FeTiAsO$_{6}$ in P-31c / r²SCAN+U / T$_{N}$ 48 K / mean-field transition temperature T$_{MF}$ 66 K / Weiss temperature -71 K
CsLiCoSe$_{2}$ in I-4m2 / DFT-r2SCAN / T$_{N}$ 123 K / mean-field transition temperature T$_{MF}$ 284 K / Weiss temperature -272 K / energy width of the spin-wave spectrum 54 meV / largest spin-wave velocity 24 km s⁻¹
CdMn$_{3}$Cl$_{8}$ in R-3m / r²SCAN+U+rVV10 / T$_{N}$ 5.7 K / mean-field transition temperature T$_{MF}$ 12 K / Weiss temperature 8.1 K / energy width of the spin-wave spectrum 2.3 meV / largest spin-wave velocity 0.17 km s⁻¹ / minimum magnon velocity v$_{min}$ 0.08 km s⁻¹
cubic rubidium trifluoromanganate / r²SCAN+U / T$_{N}$ 76 K / mean-field transition temperature T$_{MF}$ 106 K / Weiss temperature -116 K / energy width of the spin-wave spectrum 11 meV / largest spin-wave velocity 4.1 km s⁻¹ [lab value: Néel temperature 82 K (single crystal, ultrasonic attenuation), Curie-Weiss temperature -136 K]
MgCrSi2O6 in C2/c / r²SCAN+U / T$_{N}$ 32 K / mean-field transition temperature T$_{MF}$ 165 K / Weiss temperature -163 K / energy width of the spin-wave spectrum 21 meV / largest spin-wave velocity 7.8 km s⁻¹ / minimum magnon velocity v$_{min}$ 2.2 km s⁻¹
BaYFe$_{2}$O$_{5}$ in P4/mmm / DFT-r2SCAN / T$_{N}$ 570 K / mean-field transition temperature T$_{MF}$ 893 K / energy width of the spin-wave spectrum 151 meV / largest spin-wave velocity 28 km s⁻¹ / minimum magnon velocity v$_{min}$ 22 km s⁻¹ [lab value: Néel temperature 425 K]
TaCo2Ru in P4/mmm / DFT-r2SCAN (remark: With all its spins parallel, the crystal lies 63 meV per spin above this order in r2SCAN, which is far less than in the model. So its spins don't follow the model, and none of these values can be relied on) / T$_{N}$ 453 K / mean-field transition temperature T$_{MF}$ 657 K / Weiss temperature -673 K / energy width of the spin-wave spectrum 321 meV / largest spin-wave velocity 74 km s⁻¹
GdBiO$_{3}$ in R-3 / DFT-r2SCAN / T$_{N}$ 5.6 K / mean-field transition temperature T$_{MF}$ 12 K / Weiss temperature -11 K / energy width of the spin-wave spectrum 0.86 meV / largest spin-wave velocity 0.32 km s⁻¹ / minimum magnon velocity v$_{min}$ 0.08 km s⁻¹
Ag2HgIrF8 in P2/m / DFT-r2SCAN / T$_{N}$ 17 K / mean-field transition temperature T$_{MF}$ 26 K / Weiss temperature -26 K / energy width of the spin-wave spectrum 14 meV / largest spin-wave velocity 11 km s⁻¹ / minimum magnon velocity v$_{min}$ 4.1 km s⁻¹